Measured properties

compound	unit cell volume (experimental) [Å³]
CeMgSn (Pnma, 12 atoms per cell, powder X-ray diffraction)	326.5
Ba2NiF6 (tetragonal, I4/mmm, Z = 2)	268.6
CaBPO5 (P3221, Z = 3, Rietveld refinement of powder X-ray data)	255.5
N2H14SiC4F4 (P21/c, Z = 2, 150 K, diffraction)	420.1
CdSe (hexagonal, P63mc, 4 atoms per cell)	112.9
NdS2 (Fd-3m, Z = 8, diffraction)	516.6
CuFeS2 (chalcopyrite, tetragonal, I-42d, 16 atoms per cell, 4.2 K, powder neutron diffraction)	291.1
Zr4Re2N (eta (filled Ti2Ni type), Fd-3m, Z = 16)	1870
Sc2MnS4 (Fd-3m, 56 atoms per cell, 295 K, X-ray powder diffraction)	1198
Ti7Cl16 (Pnnm, Z = 2, diffraction)	992.3
TbZn (Pm-3m, Z = 1, diffraction)	45.35
KAlSi2O6 (leucite (low-temperature form), I41/a, 160 atoms per cell)	2356
Cu7Hg6 (kolymite, I-43m, 52 atoms per cell)	835.4
Sr5Cd2Sb5F (Cmcm, 52 atoms per cell, 120 K, diffraction)	1552
MgH12SO9 (R3, hexagonal axes, Z = 3, diffraction)	614.3
H4C2SeSO (P212121, 72 atoms per cell, 213 K, diffraction)	877.4